crystal, symmetry, system, functional, remark, result, experiment
Ir3Cu4Al3, P2/m, "(100) surface, 22.5 Å film", r2SCAN meta-GGA, "doubtful: the cells may differ in a second way, such as a distortion that only some of them made, so their differences needn't come from the stated change", E_vac − EF 4.60 eV, -
Hf6C3ON2, C2/m, -, r2SCAN meta-GGA, -, volume 12.1 Å^3/atom, -
Ca2OTe, P4/nmm, -, r2SCAN meta-GGA, -, m* of holes parallel to the (001) plane 3.0 m_0; mh* (∥ c) 0.33 m_0, -
PbVO3Cl, Pnma, -, r2SCAN+rVV10, -, calculated minimum direct energy gap 2.39 eV; calculated electronic band gap Eg with SOC included 2.26 eV, "band gap = 2.25 eV (powder, diffuse reflectance)"
Ni2Rh4Sn2B, I4/mmm, -, r2SCAN meta-GGA, -, (ρλ)_max (worst transport axis) 23.7 ×10⁻¹⁶ Ω m²; degree of spin polarization of the current -14 %, -
Ba2IrZnO6, Fm-3m, "+2% biaxial strain in the (001) plane, other dimensions held", PET-OMat-S (machine-learned potential), not the ground state, min. optical phonon freq. at Γ (imag. as negative) 71.00 cm⁻¹, -
triclinic Mn4Al11, -, -, r2SCAN meta-GGA, -, volume 14.2 Å^3/atom, volume = 14.45 Å³/atom (diffraction)
K6NbAs3O, P213, -, r2SCAN+rVV10, -, Pugh's ductility index (B/G) 1.84; longitudinal speed of sound 3.68 km/s; transverse wave speed cT 2.07 km/s; mean sound speed 2.30 km/s; Debye temperature θD 220 K; minimum phonon thermal conductivity 0.45 W/m-K, -
Rb2UF6, Cmcm, -, r2SCAN+U and HSE06, has imaginary modes, static relative permittivity 8.1, -
Rb2CaCu3F12, C2/m, -, r2SCAN meta-GGA, -, magnitude of CQ(Ca) 4.24 MHz; highest Ca NQR frequency 0.898 MHz, -
AuNa2AsS4, Pmn21, -, mBJ, -, calculated VBM–CBM gap 1.87 eV, -
baria, P63mc, -, CAM-B3LYP, -, calculated VBM–CBM gap 6.42 eV, "BaO (rocksalt, Fm-3m): band gap = 4.0 eV"
BaSr4Au2O8, I4/mmm, "V_Au, in the growth that favours it most", r2SCAN with HSE06 band edges, -, energy of defect formation with the Fermi level at the gap centre 4.34 eV, -
NaCd2InO4, I-42m, -, r2SCAN shifted to the HSE06 gap, -, "calculated onset–gap separation (E_onset − E_gap) 0.01 eV; E_onset (direct absorption, α = 10/μm) 2.53 eV; linear absorption coefficient (direct transitions, 589 nm) 5.0 per μm; theoretical maximum power conversion efficiency of a 0.5 μm thick solar cell from direct absorption 22.7 %", -
Y5CoBi2, Pnma, -, r2SCAN+rVV10, -, magnetic moment at the Co site -1.11 μB, -
TaVW2, Imm2, -, rev-vdW-DF2, -, mean density of states in a window of roughly ±0.2 eV centred on EF 0.790 states/eV per atom; average Fermi velocity 4.878 10⁵ m/s, -
RbIn2TiI6, P1, -, r2SCAN+U+rVV10, -, ΔE_hull 87 meV/atom; ρ 4.42 g/cm³; formation enthalpy with spin-orbit coupling -0.838 eV/atom, -
VZnGa2, I-4m2, "(100) slab, 9.1 Å film", MVS, -, net magnetization 0.41 Bohr magnetons per atom, -
copper monoxide, P42/mmc, +4.5% biaxial strain in the (100) plane, r2SCAN+rVV10, -, mean density of states in a window of roughly ±0.2 eV centred on EF 0.566 states/eV per atom; average Fermi velocity 2.886 10⁵ m/s; strain energy Es 40.97 meV/atom; average in-plane stress (σxx + σyy)/2 (tensile > 0) 13.60 GPa, -
CsNa2Cu3As2, R-3m, -, r2SCAN meta-GGA, -, E_form -0.39 eV/atom, -
Ga4Al2P3As3, P-4m2, +1.5% uniaxial strain along [100], DD-RSH-CAM, -, calculated VBM–CBM gap 1.93 eV, -
Sc6PtSe2, P-62m, -, r2SCAN meta-GGA, -, imaginary dielectric function ε2 (interband only) at 3 eV 12; imaginary dielectric function ε2 (interband only) at 5 eV 7.1, -
Cu2ScGaO4, P-3m1, Sc_Cu, r2SCAN with HSE06 band edges, further charges may be stable, zero-phonon energy for hole capture at a centre of charge +1 1.87 eV; reorganization energy for hole capture by the q = +1 defect 0.43 eV; average phonon energy for hole capture in charge state +1 63 meV; classical barrier for nonradiative hole capture in charge state +1 1.21 eV; luminescence peak if a centre of charge +1 captures a hole radiatively 1.44 eV; emission FWHM at 300 K for hole capture in charge state +1 0.42 eV, -
HfNF, P21/c, -, r2SCAN meta-GGA, -, conduction-band effective mass along c 0.46 m_0; effective mass of electrons along the crystallographic b axis 1.2 m_0; electron effective mass m* parallel to the reciprocal axis a* 11 m_0, -